DFT results

Within r2SCAN, monoclinic RhSr2TeO6 [No. 12] is found to have an E_above_hull of 87 meV per atom, an E_coh per atom of 4.78 eV atom⁻¹, a mass density of 6.04 g/cm3 and an energy of formation including the spin-orbit interaction of -1.938 eV atom⁻¹.

Within PET-OMAD-S (machine-learned potential), rhombohedral Cd3PbTe4 [No. 160] is found to have an enthalpy of formation of -0.30 eV atom⁻¹.

The (110) surface of SrTeO3·H2O [P21/c] (ending in Te over H, from the bulk band edges) was studied in HSE06, where its surface electron affinity (EA) equals 1.54 eV.

Within PET-OMAD-S (machine-learned potential), Pb3Be3S2Se4 [Cm] (+0.75% uniaxial strain along [010]) is found to have a cell volume per atom of 24.3 Å^3/atom.

B2 FeTi was studied in RPBE, where its c33 equals 367 GPa, its c44 equals 75.1 GPa and its c66 equals 75.1 GPa. In experiments on FeTi (Pm-3m), the C44 is 74.9 GPa (B2 (CsCl type), ultrasonic resonance and velocity).

monoclinic InCsTe2 [No. 15] was studied in HSE06, where its a equals 12.624 Å, its length of lattice vector b equals 12.391 Å, its lattice constant c equals 18.487 Å and its lattice angle β equals 98.25 degrees.

Electrons in KZn(CO3)F [P-6c2] was studied in r2SCAN with spin–orbit coupling, where its Seebeck coefficient (1e+18 cm⁻³ doping, 600 K) equals -515 μV/K, its Seebeck coefficient (1e+19 cm⁻³ doping, 600 K) equals -319 μV/K and its Seebeck coefficient (1e+20 cm⁻³ doping, 600 K) equals -140 μV/K.

Electron carriers in rhombohedral sodium indate [No. 166] was studied in HSE06 with spin–orbit coupling, where its Seebeck coefficient (1e+18 cm⁻³ doping, 300 K) equals -342 μV/K, its Seebeck coefficient (1e+19 cm⁻³ doping, 300 K) equals -158 μV/K and its Seebeck coefficient (1e+20 cm⁻³ doping, 300 K) equals -44 μV/K.

Within r2SCAN+rVV10, magnesium aluminate (001) covered by lead(111) (remark: this method failed a lab check: a work of adhesion's change between two substrates) is found to have a reversible work per unit area to separate the interface into two free surfaces of 0.40 J/m2, a work of adhesion (lesser of the work of separation and twice the metal surface energy) of 0.40 J/m2 and an equilibrium contact angle of 98 degrees.

Within HSE06 with spin–orbit coupling, electron carriers in rhombohedral CdBa2B6O12 [No. 148] is found to have a Seebeck coefficient (1e+18 cm⁻³ doping, 600 K) of -507 μV/K, a Seebeck coefficient (1e+19 cm⁻³ doping, 600 K) of -311 μV/K and a Seebeck coefficient (1e+20 cm⁻³ doping, 600 K) of -134 μV/K.

tetragonal InCu2Rh [No. 123] was studied in PBEsol, where its N(E) within ~0.2 eV of E_F equals 0.249 states/eV per atom, its average band velocity magnitude at E_F equals 6.498 10⁵ m/s, its isotropic shear modulus μ (Hill approximation) equals 70.50 GPa, its Young's modulus E in the Hill approximation equals 185.2 GPa, its c11 equals 235.1 GPa and its c12 equals 152.9 GPa.

hexagonal InNi3Ge2 [No. 191] was studied in r2SCAN, where its modulus of elasticity in shear equals 67.3 GPa, its modulus of elasticity equals 175 GPa, its lateral contraction ratio ν equals 0.30, its mass density equals 8.20 g/cm3, its B equals 144 GPa and its universal elastic anisotropy index equals 0.20.

BaSr2O3 [P-3m1] was studied in Boltzmann equation in r2SCAN, where its proportion of κ_L due to wave-like phonon tunnelling at 300 K (Boltzmann equation, r2SCAN) equals 6.23 %, its ratio of the largest to the smallest principal lattice thermal conductivity at 300 K calculated with r2SCAN equals 1.02, its lattice thermal conductivity along the least conductive direction at 300 K (r2SCAN) equals 4.15 W/m-K, its mode-averaged phonon linewidth normalized by frequency at 300 K with the r2SCAN meta-GGA equals 3.8 % and its κ_l,avg (300 K, phonon BTE, r2SCAN) equals 4.21 W/m-K.

Interstitial N in amorphous La2Hf2O7 was studied in HSE06 (remark: this method missed its lab check; a learned potential made the glass), where its SD of vertical charge transition level from E_VBM across defect sites (q: -3 → -2) equals 0.15 eV.

Within r2SCAN, trigonal Sc4Rb2O7 [No. 162] is found to have an effective mass of holes in the a–b plane of 2.8 m₀ and a hole effective mass along the c axis of 4.6 m₀.

tetragonal GaFrO2 [No. 122] ((001) biaxial strain, ε = -1.2%) was studied in PBEsol, where its lowest optical-branch frequency at the BZ center (negative for an imaginary mode) equals 54.65 1/cm, its mean high-frequency relative permittivity equals 3.913, its isotropically averaged refractive index n(λ → ∞) equals 1.978 and its birefringence (n_e − n_o) equals -0.016.